Calculated properties

With PET-OMAD-S (machine-learned potential), we obtain for WC-type tantalum monocarbide (TaC) an entropy at 298.15 K of 43.46 J/(mol K). Experiment gives TaC (Fm-3m) a standard entropy of 10.11 cal/(mol K) (298 K).
Calculations on Ge4Ir2S5 (Cmc2_1, no. 36) with a learned potential, harmonic, on a structure that the potential relaxed and DFT didn't yield an upper-to-lower edge frequency ratio of the lowest phonon band gap (machine-learning potential, 1 if no gap) of 1.08, a vibrational zero-point energy calculated with a machine learning force field of 44.3 meV per atom and a vibrational entropy at 298 K from a machine-learning potential of 283 J/(mol K).
Calculations on rocksalt sodium fluoride (NaF) with PBEsol yield a mean linear expansion coefficient α at room temperature of 32.21 ppm/K, an average Grüneisen parameter at room temperature of 1.573, a Cp (300 K) of 47.32 J/(mol K) and an entropy at 298.15 K of 51.74 J/(mol K). As measured, it has a linear thermal expansion coefficient of 33.13 10⁻⁶/K (300 K), a Grüneisen parameter of 1.51 (NaCl structure, from thermal data), a heat capacity of 46.8 J/(mol K) (298 K) and a standard entropy of 51.46 J/(mol K) (298.15 K).
With PET-OMAD-S (machine-learned potential), we obtain for zinc-blende GaAs (F-43m) a mean linear expansion coefficient α at room temperature of 6.404 ppm/K, an average Grüneisen parameter at room temperature of 0.716, a Cp (300 K) of 46.88 J/(mol K) and an entropy at 298.15 K of 67.52 J/(mol K). As measured, it has a linear thermal expansion coefficient of 6.03 10⁻⁶/K (300 K, handbook value), a Grüneisen parameter of 0.75 (high-temperature value, thermal expansion), a heat capacity of 50.6 J/(mol K) (zincblende, 300 K) and a standard entropy of 15.34 cal/(mol K) (single crystal, 298 K).
With r2SCAN, harmonic, we obtain for perovskite cesium cadmium fluoride (CsCdF3) a ratio of upper to lower edge energy of the lowest-energy phonon gap with the r2SCAN meta-GGA (taken as 1 if gapless) of 1.15, a zero-point energy (ZPE) calculated with r2SCAN of 32.2 meV per atom, a harmonic vibrational entropy at 298 K from r2SCAN of 175.5 J/(mol K) and a r2SCAN octahedral tilt mode frequency (negative if imaginary) of 93 cm^-1.
Calculations on OsGd2H6 (Fm-3m, no. 225) (element: H) with a learned potential, harmonic, at constant volume, on a structure that the potential relaxed and DFT didn't yield a constant-volume heat capacity C_V at 298 K (MLIP, harmonic approximation) of 111.6 J/(mol K).
Calculations on Cu4Sc3Si4 (Immm, no. 71) with PBEsol, quasi-harmonic to first order, at constant pressure, with the electrons' part, if any yield an isobaric heat capacity C_p at room temperature (PBEsol) of 251 J/(mol K).
Calculations on NaNCO (R3m) with PBEsol yield an entropy at 298.15 K of 95.48 J/(mol K). As measured, it has a standard entropy of 96.64 J/(mol K) (298.15 K, critically evaluated thermochemical data).
Calculations on KNa2PO4 (Pnma) with PET-MAD, harmonic, on a structure that the potential relaxed and DFT didn't yield an upper-to-lower edge frequency ratio of the lowest phonon band gap (machine-learning potential, 1 if no gap) of 1.34, a vibrational zero-point energy calculated with a machine learning force field of 69.4 meV per atom and a vibrational entropy at 298 K from a machine-learning potential of 185.6 J/(mol K).
Calculations on Ag2Mg7Na5Sb7 (Pm, no. 6) (temperature: 300) with self-consistent phonons (a learned potential corrected by r2SCAN, on DFT's structure as the potential relaxed it when warm) yield a vibrational free energy F_vib at room temperature (SCPH, r²SCAN-corrected ML potential) of -40.8 meV per atom, a S_vib (300 K, SCPH, r2SCAN-corrected MLIP) of 823 J/(mol K), a dynamical stabilization temperature (SCPH, r2SCAN-corrected potential) of 0.0 K and a lattice anharmonicity σ at room temperature (SCPH with an r²SCAN-corrected force field, zero-point effects omitted) of 0.29.
Calculations on zirconium oxysulfide (ZrOS) (P2_13, no. 198) with PET-OMAD-S (machine-learned potential) yield a softest optical mode frequency at q = 0 (negative if unstable) of 132.1 cm^-1, a mean linear expansion coefficient α at room temperature of 5.210 ppm/K, an average Grüneisen parameter at room temperature of 0.951, a Cp (300 K) of 62.40 J/(mol K) and an entropy at 298.15 K of 65.10 J/(mol K).
With PBEsol, we obtain for ordered InSb0.25P0.75 (P-43m, no. 215) a mean linear expansion coefficient α at room temperature of 4.915 ppm/K, an average Grüneisen parameter at room temperature of 0.620, a Cp (300 K) of 46.38 J/(mol K) and an entropy at 298.15 K of 71.12 J/(mol K).
With PBEsol, we obtain for KCdP (P4/nmm) a softest optical mode frequency at q = 0 (negative if unstable) of 90.51 cm^-1, a mean linear expansion coefficient α at room temperature of 21.28 ppm/K, a CTE perpendicular to c at room temperature of 21.27 ppm/K, an α_c at room temperature of 21.30 ppm/K, an average Grüneisen parameter at room temperature of 1.323 and a Cp (300 K) of 73.38 J/(mol K).
Calculations on ordered Cd0.5Zn0.5S (P3m1, no. 156) with PET-OMAD-S (machine-learned potential) yield an entropy at 298.15 K of 66.54 J/(mol K).
Calculations on Zn3Cs2N2S (Cc, no. 9) with PET-MAD, harmonic (on a structure that the potential relaxed and DFT didn't) yield an upper-to-lower edge frequency ratio of the lowest phonon band gap (machine-learning potential, 1 if no gap) of 1.34, a vibrational zero-point energy calculated with a machine learning force field of 41.2 meV per atom, a vibrational entropy at 298 K from a machine-learning potential of 279.2 J/(mol K) and a constant-volume heat capacity C_V at 298 K (MLIP, harmonic approximation) of 174.4 J/(mol K).
Calculations on RbO3Br (R3m, no. 160) with PBEsol (remark: doubtful) yield a mean linear expansion coefficient α at room temperature of 54.91 ppm/K, an average Grüneisen parameter at room temperature of 1.592, a Cp (300 K) of 110.05 J/(mol K) and an entropy at 298.15 K of 157.60 J/(mol K). As measured, it has a standard entropy of 161.1 J/(mol K) (298 K).
With PBEsol, quasi-harmonic to first order, at constant pressure, with the electrons' part, if any, we obtain for Ga5Au6Ca3 (Immm, no. 71) an isobaric heat capacity C_p at room temperature (PBEsol) of 356 J/(mol K).
With PBEsol, we obtain for rutile MgF2 (P42/mnm) a softest optical mode frequency at q = 0 (negative if unstable) of 83.37 cm^-1, a mean linear expansion coefficient α at room temperature of 9.708 ppm/K, a CTE perpendicular to c at room temperature of 7.889 ppm/K, an α_c at room temperature of 13.35 ppm/K, an average Grüneisen parameter at room temperature of 0.953 and a Cp (300 K) of 61.26 J/(mol K). Measurements on it find a linear thermal expansion coefficient of 10.7 10⁻⁶/K (polycrystal, Irtran 1), a linear thermal expansion coefficient of 8.5 10⁻⁶/K (tetragonal, in the basal plane), a linear thermal expansion coefficient of 14 10⁻⁶/K (single crystal, along c, at 273 or 293 K), a Grüneisen parameter of 1.207 (rutile, 298 K, using Hill average bulk modulus, pulse ultrasonic) and a heat capacity of 62 J/(mol K) (298 K).
With a learned potential, harmonic, on a structure that the potential relaxed and DFT didn't, we obtain for Ti4NiH5 (Imm2) (element: H) an upper-to-lower edge frequency ratio of the lowest phonon band gap (machine-learning potential, 1 if no gap) of 3.48, a vibrational zero-point energy calculated with a machine learning force field of 138.4 meV per atom, a vibrational entropy at 298 K from a machine-learning potential of 159 J/(mol K) and a H-projected average phonon frequency ⟨ω⟩ (ML potential) of 1291 cm^-1.
With PET-MAD, harmonic, on a structure that the potential relaxed and DFT didn't, we obtain for Zn2Tl5F13 (Cmmm, no. 65) an upper-to-lower edge frequency ratio of the lowest phonon band gap (machine-learning potential, 1 if no gap) of 1, a vibrational zero-point energy calculated with a machine learning force field of 35.3 meV per atom and a vibrational entropy at 298 K from a machine-learning potential of 678 J/(mol K).
With a learned potential, quasi-harmonic to first order, at constant pressure, on a structure that the potential relaxed and DFT didn't, we obtain for perovskite KMgF3 (Pm-3m) a C_p at room temperature (MLIP) of 109.0 J/(mol K).
Calculations on TaP (I41md) (at 4 GPa) with PBEsol yield a softest optical mode frequency at q = 0 (negative if unstable) of 146.9 cm^-1, a mean linear expansion coefficient α at room temperature of 4.628 ppm/K, an average Grüneisen parameter at room temperature of 1.391, a Cp (300 K) of 42.96 J/(mol K) and an entropy at 298.15 K of 47.00 J/(mol K).
With PBEsol, harmonic, we obtain for GaMg (Pm-3m, no. 221) a PBEsol first phonon gap edge ratio (upper/lower, 1 if gapless) of 1.39, a ZPE (PBEsol) of 26.4 meV per atom and a phonon entropy at 298 K calculated with the PBEsol functional of 78.4 J/(mol K).
Calculations on ZnNaAs (P4/nmm, no. 129) with PBEsol yield a mean linear expansion coefficient α at room temperature of 22.45 ppm/K, an average Grüneisen parameter at room temperature of 1.425, a Cp (300 K) of 73.95 J/(mol K) and an entropy at 298.15 K of 111.57 J/(mol K).